Computed values

Within r2SCAN+rVV10, KGdMnS3 in No. 63 is found to have a conduction-band density-of-states effective mass of 3.7 m0, an effective density of states in the conduction band at 300 K of 1.8e+20 cm⁻³, a separation between the lowest conduction band and the next one of the same spin of 0.07 eV, a hole effective mass mh* of 3.1 m0, a density of states effective mass of holes of 4.1 m0 and a valence band effective density of states Nv at 300 K of 2.1e+20 cm⁻³.
Within r2SCAN+rVV10, K3La2ScS6 in C2/m is found to have a zz component of the La electric-field-gradient tensor in its principal axis system of 7.14 ×10²¹ V/m², a lanthanum electric field gradient (EFG) asymmetry parameter of 0.02, a magnitude of CQ(La) of 35.6 MHz, a La NQR frequency ν_NQR (highest line) of 7.62 MHz, a zz component of the Sc electric-field-gradient tensor in its principal axis system of 0.22 ×10²¹ V/m² and a scandium electric field gradient (EFG) asymmetry parameter of 0.59.
Within r2SCAN+rVV10 with HSE06 band edges, tetragonal IrO2(101) deposited on rhombohedral IrF3(11-20) (remark: this method failed a lab check: a barrier's change between two metals on one substrate) is found to have an electron Schottky barrier of 2.02 eV and a hole Schottky barrier of 1.21 eV.
Within rVV10, a vanadium dopant on a Te site (site 3 of 3) in monoclinic As2Te3 (1 of 18 replaced) is found to have a largest on-site spin moment of 1.432 μ_B.
Y2MgRhO6 in No. 14 was studied in PBEsol+U, where its frequency of the highest polar LO mode equals 663 cm-1.
PbMg18Hg17S36 in C2 was studied in r²SCAN, where its net magnetization equals 0.00 Bohr magnetons per atom.
η-AuSn4 in No. 68 was studied in PBEsol + spin-orbit coupling, where its superconducting energy gap equals 0.32 meV, its relative variation of the superconducting energy gap Δ equals 25 %, its London penetration depth λL equals 49 nm, its coherence length equals 290 nm, its phonon-enhanced Sommerfeld coefficient equals 9.0 mJ/(K² mol of formula units) and its spin-summed Fermi-level DOS equals 0.44 per eV per atom.
Within r2SCAN+U, Ba2CaCuCr2F14 in No. 15 (remark: without LO-TO splitting) is found to have a highest Γ-point phonon frequency of 592 cm-1.
Sr2Cd(BO3)2 in C2/m was studied in r²SCAN, where its zz component of the B electric-field-gradient tensor in its principal axis system equals 2.67 ×10²¹ V/m², its boron electric field gradient (EFG) asymmetry parameter equals 0.10, its magnitude of CQ(B) equals 2.62 MHz and its B NQR frequency ν_NQR (highest line) equals 1.31 MHz.
MgGaGe in No. 166 was studied in r²SCAN, where its real part of the dielectric constant at a wavelength of 633 nm equals 5.8 and its ε2 at 633 nm equals 29.
Within r2SCAN+rVV10, Ag2InSiTe4 in No. 42 is found to have a Drude plasma energy ħΩ_p of 2.81 eV, a root mean square (RMS) electron velocity on the Fermi surface of 6.96 ×10⁵ m/s, a ρλ of 47.8 ×10⁻¹⁶ Ω m², a lowest plasma frequency ωp of 1.03 eV, a maximum Drude plasma frequency of 4.62 eV and a ρλ product along the best axis of 18.6 ×10⁻¹⁶ Ω m².
CaLa2Cu4Si4 in No. 71 was studied in r²SCAN, where its atomic volume equals 19.0 Å^3/atom.
Within r²SCAN, Zr8C5N3 in No. 166 is found to have an electronic density of states at the Fermi level N(EF) of 0.23 per eV per atom.
FePd2 in No. 164 was studied in r²SCAN, where its L* equals 82, its a* (CIELAB colour) equals 2, its colour coordinate b* equals 0.00 and its chroma in the CIE L*a*b* colour space equals 2.
Within r2SCAN+rVV10, orthorhombic YScO3(100) deposited on cubic Cu3VSe4(110) is found to have a work per unit area to separate the interface into two free surfaces of 1.08 J m-2, a shortest interatomic distance across the interface of 1.86 Å and a dipole-induced potential shift at the interface of -0.0536 eV.
CsPuCl6 in No. 12 was studied in r2SCAN+rVV10, where its atomic volume equals 33.5 Å^3/atom.
NaInP2O7 in No. 14 was studied in r²SCAN, where its magnitude of CQ(In) equals 13.2 MHz and its In NQR frequency ν_NQR (highest line) equals 2.09 MHz.
Hf3MoC4 in No. 166 was studied in r²SCAN, where its imaginary part of the interband dielectric function at 0.5 eV equals 8.7, its imaginary part of the interband dielectric function at 0.75 eV equals 26, its imaginary part of the interband dielectric function at 1 eV equals 69, its imaginary part of the interband dielectric function at 1.25 eV equals 35, its imaginary part of the interband dielectric function at 1.5 eV equals 26 and its imaginary part of the interband dielectric function at 2 eV equals 15.
Within SevenNet-0 (machine-learned potential), La2MnIr3P4 in No. 115 is found to have an atomic volume of 17.3 Å^3/atom.
Within r2SCAN+rVV10, Pu2BrCl8 in P-1 is found to have a conduction-band effective mass along b of 5.7 m0 and an electron effective mass at 8° from the normal to the bc plane of 49 m0.
BaMgAsF in No. 129 was studied in r2SCAN + spin-orbit coupling, where its spin-splitting energy ΔE (VB) equals 0.00 meV, its valence-band spin-splitting constant equals 0.00 eV Å, its conduction-band spin splitting equals 0.00 meV and its spin-splitting parameter α of the conduction band equals 0.00 eV Å.
Cs2IrS2 in No. 71 was studied in r2SCAN+rVV10, where its Ir–S nearest-neighbor distance equals 2.35 Å and its Cs–S nearest-neighbor distance equals 3.49 Å.
Interstitial Be (Be_i) diffusion in SiO2 (α-quartz, doubly positive) was studied in RPA+ on r2SCAN's orbitals (remark: this method missed its lab check), where its Em along [0 0 1] equals 0.49 eV.
Sr2YNbO6 in No. 201 was studied in r²SCAN, where its atomic volume equals 14.2 Å^3/atom. Measurements on Sr2YNbO6 (P21/c) find a volume of 14.05 Å³/atom (293 K, diffraction).